With DFT (r2SCAN), we obtain for EuSr2SbO6 [R-3, #148] (remark: the magnetic order is undecided) a largest site-resolved magnetic moment of 5.92 μ_B, a magnetic polarization J of 0.48 T and a magnetic energy difference ΔE = E_other − E_FM (lowest-energy other order) of 1 meV per magnetic atom. With DFT (r2SCAN), we obtain for InY3 [Pm-3m, #221] a largest site-resolved magnetic moment of 0.41 μ_B, a magnetic polarization J of 0.18 T, a Fermi-level spin polarization magnitude of 56 % and a magnetic energy difference ΔE = E_other − E_FM (lowest-energy other order) of 12 meV per magnetic atom. With DFT (r2SCAN), we obtain for MnW4B3 [I4/mcm, #140] a largest site-resolved magnetic moment of 2.15 μ_B, a magnetic polarization J of 0.00 T, a Fermi-level spin polarization magnitude of 0.0 % and a magnetic energy difference ΔE = E_other − E_FM (lowest-energy other order) of -42 meV per magnetic atom. Calculations on GdCuW2O8 [P2/c] with r2SCAN+U (remark: the magnetic order is undecided) yield a largest site-resolved magnetic moment of 6.85 μ_B, a magnetic polarization J of 0.00 T and a magnetic energy difference ΔE = E_other − E_FM (lowest-energy other order) of 0.0 meV per magnetic atom. Calculations on Gd2MgMnO6 [R-3] with r2SCAN+U+rVV10 yield a largest site-resolved magnetic moment of 6.86 μ_B, a magnetic polarization J of 0.00 T and a magnetic energy difference ΔE = E_other − E_FM (lowest-energy other order) of -3 meV per magnetic atom. Calculations on Li3IrO4 [P2/c] with DFT (PBE) yield a largest site-resolved magnetic moment of 0.73 μ_B, a magnetic polarization J of 0.00 T, a Fermi-level spin polarization magnitude of 0.0 % and a magnetic energy difference ΔE = E_other − E_FM (lowest-energy other order) of -9 meV per magnetic atom. Calculations on Co2Sr2O5 [P4/mbm, #127] with r2SCAN+U yield a largest site-resolved magnetic moment of 2.73 μ_B, a magnetic polarization J of 0.00 T and a magnetic energy difference ΔE = E_other − E_FM (lowest-energy other order) of -286 meV per magnetic atom. When SrCoO2.5 (Ima2) is measured, the ordered moment is 3.12 μB (for Co, give or take 0.13, the larger of two, on the octahedral site, at 10 K, by neutron diffraction, on a powder). With DFT (r2SCAN), we obtain for Li5CrMn3As4 [Cm] a largest site-resolved magnetic moment of 3.98 μ_B and a magnetic polarization J of 0.00 T. Calculations on NiSrLiF6 [C2/c, #15] with DFT (r2SCAN) (remark: the magnetic order is undecided) yield a largest site-resolved magnetic moment of 0.84 μ_B, a magnetic polarization J of 0.10 T and a magnetic energy difference ΔE = E_other − E_FM (lowest-energy other order) of 0.0 meV per magnetic atom.